DFT results

SnBiSe3 (R-3, rhombohedral) was studied in HSE06+D3, where its computed minimum direct energy gap equals 0.637 eV. Within DFT (r2SCAN), the (010) CaSn2Te3 surface (Immm, orthorhombic) (9.4 Å thick) is found to have a computed minimum direct energy gap of 1.003 eV. Fr3CsBr4I4 (Amm2, orthorhombic) was studied in r²SCAN+SOC, where its computed minimum direct energy gap equals 1.881 eV. Within DFT-PBEsol, CdHgZn2Te4 (P3m1) is found to have a computed minimum direct energy gap of 0.274 eV. Within hybrid DFT (HSE06), Pb2CdS2Se (Cm) (+3% biaxial strain in the (001) plane, other dimensions held) is found to have a computed minimum direct energy gap of 1.733 eV. Within M06-SX, CTe2 (P42/mnm) is found to have a computed minimum direct energy gap of 1.825 eV. MgZn2O3 (P3m1, trigonal) (+1.5% (0001) biaxial strain) was studied in LMBJ, where its computed minimum direct energy gap equals 3.203 eV. Experimentally, MgZn2O3 (alloy, P63mc) has a band gap of 3.99 eV (film, optical transmission). Within HSE12s, thorium disulphide (Fm-3m, cubic) is found to have a computed minimum direct energy gap of 3.240 eV. Within r²SCAN+rVV10, SiH3Cl (Cmc21) is found to have a computed minimum direct energy gap of 6.084 eV. the (110) B4CO4 surface (I-4, tetragonal) (16.1 Å thick) was studied in DFT (LDA), where its computed minimum direct energy gap equals 4.597 eV. Ba2LaNbO6 (I4/m) (-1.6% uniaxial strain along [100]) was studied in DFT (LDA), where its computed minimum direct energy gap equals 3.233 eV. Within evGW0@r²SCAN, Cs2Pb2AsP (R3m) is found to have a computed minimum direct energy gap of 0.829 eV.